DFT results

When Si₂O₃NH in P3₁ is calculated with r2SCAN+rVV10, the average volume per atom is 11.1 Å^3/atom.

When Zr2Pd2InP in I-42d is calculated with mBEEF, the average volume per atom is 19.5 Å^3/atom.

When C4H6O2S4 in P-1 is calculated with r2SCAN+rVV10, the average volume per atom is 12.6 Å^3/atom. In experiments on it, the volume is 13.15 Å³/atom (123 K, diffraction).

We ran r²SCAN on Hf₂ZrB₆ in P6/mmm and found that its average volume per atom is 10.0 Å^3/atom.